Calculated properties

## trigonal Cd3ZnSe2Te2(11-20) slab [P3m1, no. 156], thickness t = 4.4 Å
PBE results
surface electron affinity: 3.48 eV

## tetragonal ScZrCN [P4/mmm, no. 123]
r²SCAN results
formation energy: -1.44 eV per atom

## Mg2RuH6 [I4/m]
r²SCAN results
density: 3.56 g/cm³
cohesive energy: 3.04 eV/atom

## rhombohedral Hf3Si3N8 [R3, no. 146]
PBEsol results
lattice constant a: 9.150 Å
lattice constant c: 6.675 Å
density: 7.532 g/cm³
mean distance to the nearest neighbour: 1.803 Å
mean distance from Hf to its 4 nearest neighbours: 2.083 Å

## tetragonal InB2P3 [I-4m2, no. 119]
PBEsol results
formation energy: -0.05 eV per atom

## cubic LaPb3 [Pm-3m, no. 221], fixed LaIn3 cell
CHGNet 0.3.0 (machine-learned potential) results
bulk modulus: 82 GPa

## CrNbVO6 [P42nm]
r²SCAN results
largest atomic moment: 2.34 μB
magnetisation: 0.50 T
lead of parallel spins over the best other order: 13 meV per magnetic atom

## tetragonal Hf2Au [I4/mmm, no. 139]
r²SCAN results
density of states within about 0.2 eV of the Fermi level: 0.304 states/eV per atom
mean Fermi velocity: 5.576 10⁵ m/s
Drude plasma energy (mean over directions): 3.815 eV
Drude plasma energy (in the basal plane): 4.056 eV
Drude plasma energy (along c): 3.278 eV
resistivity times mean free path, ρλ (mean over directions): 22.21 10⁻¹⁶ Ω m²

## trigonal BeCdSSe [P3m1, no. 156], (0001)-plane biaxial strain: -1.5%
GW (G0W0 from PBE) results
theoretical band gap: 1.83 eV

## cubic carbon [Fd-3m, no. 227]
HSE06+D4 results
theoretical band gap: 5.27 eV
experiment: band gap = 5.3 eV (diamond, 298 K)

## GeSi3 [P3m1], +1.6% biaxial strain in the (0001) plane
WC results
theoretical band gap: 0.37 eV

## paramontroseite vanadium dioxide [Pnma, no. 62]
PBEsol+DMFT at 600 K, paramagnetic results
mass enhancement by DMFT: 2.2
electronic heat capacity coefficient γ by DMFT, per formula unit: 28.0 mJ/(mol K²)
largest instantaneous local moment along one axis by DMFT: 1.58 μB
paramagnet's largest lasting local moment along one axis by DMFT: 0.7 μB
paramagnet's gap by DMFT: 0.0 eV
experiment: VO2 (phase not stated): band gap = 0.6 eV (approximate value)

## orthorhombic PdAsSe [Pca21, no. 29]
r²SCAN results
net magnetic moment: 0.00 μB per atom

## nickeline (nickel arsenide), (0001)-plane biaxial strain: +1%
PBEsol results
resistivity times mean free path, ρλ (along c): 8.000 10⁻¹⁶ Ω m²
energy relative to the unstrained cell: 2.076 meV/atom
mean in-plane stress, positive in tension: 2.316 GPa

## silicon, at a pressure of 8 GPa
PBE results
bulk modulus: 121 GPa
experiment: Si (cubic diamond, Fd-3m) at ambient pressure: bulk modulus = 98 GPa (298 K)

## tetragonal W7Mo [P-4m2, no. 115]
PET-MAD-S 1.6 (machine-learned potential) results
volume: 16.1 Å³ per atom

## tetragonal CaCd2Ge2 [I4/mmm, no. 139]
r2SCAN+rVV10 results
formation energy: -0.29 eV per atom

## monoclinic tin selenohypodiphosphate [P21/c, no. 14]
an independent-particle absorption spectrum (r2SCAN+rVV10, shifted to HSE06's gap) results
birefringence at 589 nm: 0.249
refractive index at 589 nm: 3.80
theoretical height of the onset of absorption above the band gap: 0.29 eV

## hexagonal BaAu2 [P6/mmm, no. 191], (10-10)-plane biaxial strain: +1%
r²SCAN results
density of states within about 0.2 eV of the Fermi level: 0.320 states/eV per atom
mean Fermi velocity: 6.230 10⁵ m/s
Drude plasma energy (mean over directions): 4.171 eV
resistivity times mean free path, ρλ (mean over directions): 24.28 10⁻¹⁶ Ω m²
energy relative to the unstrained cell: 0.962 meV/atom
mean in-plane stress, positive in tension: 0.557 GPa

## CsNa2AuS2 [Pnnm]
HSE06 results
volume: 29.3 Å³ per atom

## tetragonal RbBr2 [I4/mmm, no. 139]
r2SCAN+rVV10 results
density: 3.56 g/cm³
energy above competing phases: 30 meV/atom
cohesive energy: 2.61 eV/atom

## B1 silver chloride, initially P21/m
PBEsol results
bulk modulus: 57 GPa
experiment: bulk modulus = 44.2 GPa (single crystal, 298 K, from single-crystal elastic constants)

## Ac2Mo3Si4 [P21/c]
r²SCAN results
net magnetic moment: 0.00 μB per atom

## CuScS2 [Pnma]
r2SCAN+rVV10 results
volume: 17.9 Å³ per atom
experiment: CuScS2 (P3m1): volume = 18.40 Å³/atom (diffraction)

## orthorhombic Na2MnCl4 [Pbam, no. 55]
r2SCAN+U+rVV10 results
density: 2.61 g/cm³
energy above competing phases: 3 meV/atom
experiment: density = 2.53 g/cm³ (Sr2PbO4 type, single crystal, flotation in toluene)

## delafossite InCuO2 [R-3m, no. 166]
PBE0 results
theoretical smallest direct gap: 3.436 eV

## monoclinic AgSbF8 [C2/m, no. 12]
r²SCAN results
net magnetic moment: 0.00 μB per atom

## orthorhombic ThSF2 [Pmmn, no. 59]
r²SCAN results
mean surface energy of the equilibrium shape: 0.67 J/m²
share of the equilibrium shape on its main form of face: 48 %
flatness of the equilibrium shape: 1.2
elongation of the equilibrium shape: 1.16
sphericity of the equilibrium shape: 0.88
formation energy of a 5 nm particle: -3.574 eV per atom

## hexagonal Hf6RhAs2 [P-62m, no. 189]
r²SCAN results
net magnetic moment: 0.00 μB per atom

## magnesium oxide
MS2 results
remark: doubtful: it includes the strain energy of another functional's geometry
formation energy: -2.77 eV per atom
experiment: formation enthalpy = -601.6 kJ/mol (298 K, microcrystal)

## orthorhombic ScSI [Pmmn, no. 59]
r2SCAN+rVV10 results
electron mass in the lightest direction: 0.97 mₑ
electron mass in the heaviest direction: 4.88 mₑ
density-of-states mass of the electrons: 5.58 mₑ
electrons' distance to the next band at their edge: 0.68 eV
electrons' least distance to the next band, among the states near their edge: 0.00 eV
hole mass in the lightest direction: 0.23 mₑ

## RuAgCu2 [P4/mmm]
PBEsol results
remark: doubtful
mean Fermi velocity: 4.180 10⁵ m/s